Computed values

At the r2SCAN meta-GGA level, Au1 Pt2 Te3 in P-3m1, No. 164 shows a bulk elastic modulus of 67 GPa. At the DFT (PBEsol) level, Na$_2$CdBr$_4$ in Cmmm shows a bulk elastic modulus of 15 GPa. At the r2SCAN meta-GGA level, Co$_5$In$_6$ in Immm shows a bulk elastic modulus of 99 GPa. According to r2SCAN meta-GGA, CePtSn in Pnma has a bulk elastic modulus of 100 GPa. According to r2SCAN meta-GGA, Ca2CdP2 in Cmc21 has a bulk elastic modulus of 53 GPa. At the MACE-MPA-0 (machine-learned potential) level, ordered Ga$_{0.75}$Al$_{0.25}$As$_{0.25}$Sb$_{0.75}$ in Cm shows a bulk elastic modulus of 51 GPa. According to SG4, spinel MgGa2O4 in Fd-3m has a bulk elastic modulus of 176 GPa. When MgGa2O4 (Fd-3m) is measured, the bulk modulus is 192 GPa (spinel, single crystal, 298 K, derived from measured elastic stiffnesses). According to PET-MAD-S 1.6 (machine-learned potential), Al$_3$MoC$_4$ in R$\bar{3}$m (on the lattice of Ti3MoC4) has a bulk elastic modulus of 167 GPa. According to r2SCAN meta-GGA, ScCu$_3$Ga$_2$ in P$\bar{3}$m1 has a bulk elastic modulus of 110 GPa. According to r2SCAN meta-GGA, GdRhIn in P$\bar{6}$2m has a bulk elastic modulus of 104 GPa. At the r2SCAN meta-GGA level, La$_4$CuAl$_3$ in P4/mmm shows a bulk elastic modulus of 51 GPa. According to r2SCAN meta-GGA, Cu$_2$HfIn in P6$_3$/mmc has a bulk elastic modulus of 134 GPa. According to r2SCAN+rVV10, C$_{16}$H$_{20}$O in P2$_1$ has a bulk elastic modulus of 11 GPa. According to r2SCAN meta-GGA, CaCu5-type YCu$_5$ in P6/mmm has a bulk elastic modulus of 124 GPa. According to DFT (PBEsol), AgCu$_2$VSe$_4$ in P$\bar{4}$2m has a bulk elastic modulus of 35 GPa. According to MACE-MPA-0 (machine-learned potential), Ba$_4$AsO$_6$ in R$\bar{3}$c has a bulk elastic modulus of 63 GPa. At the r2SCAN+U level, CuGeO$_3$ in R$\bar{3}$ shows a bulk elastic modulus of 74 GPa. When CuGeO3 (Pmma) is measured, the bulk modulus is 40 GPa (energy-dispersive synchrotron X-ray diffraction). At the r2SCAN meta-GGA level, Y$_2$MgC in P6$_3$/mmc shows a bulk elastic modulus of 54 GPa. According to r2SCAN meta-GGA, ScFeAl in Cmcm has a bulk elastic modulus of 99 GPa. According to r2SCAN meta-GGA, AlSiP in P3m1 has a bulk elastic modulus of 91 GPa. At the r2SCAN meta-GGA level, SrCd$_3$Ga$_2$ in P6/mmm shows a bulk elastic modulus of 48 GPa. At the r2SCAN+rVV10 level, Ir8As8Te3Se5 in P1 shows a bulk elastic modulus of 164 GPa. At the DFT (PBEsol) level, MgZnGaNbO6 in R3 shows a bulk elastic modulus of 186 GPa. According to r2SCAN meta-GGA, PtSn2 in Pnnm has a bulk elastic modulus of 88 GPa. At the r2SCAN meta-GGA level, Ti$_2$PdPtIn$_2$ in P$\bar{6}$m2 shows a bulk elastic modulus of 139 GPa. According to r2SCAN meta-GGA, NbCuSi in P4/nmm has a bulk elastic modulus of 195 GPa. At the DFT (PBEsol) level, Hf$_2$Ti$_2$CN in Pm shows a bulk elastic modulus of 198 GPa. According to MACE-MPA-0 (machine-learned potential), ordered Ba$_{0.5}$Ca$_{1.5}$Pd$_3$Cu in R3m has a bulk elastic modulus of 72 GPa. According to HSE06 hybrid DFT, CuAlSn in F$\bar{4}$3m has a bulk elastic modulus of 80 GPa. According to MACE-MPA-0 (machine-learned potential), PbMgLa2O5 in Immm has a bulk elastic modulus of 103 GPa. According to DFT (PBEsol), MgPtCu$_2$ in P4/mmm has a bulk elastic modulus of 150 GPa. According to r2SCAN meta-GGA, CaZr2Ir2 in I4/mmm has a bulk elastic modulus of 125 GPa.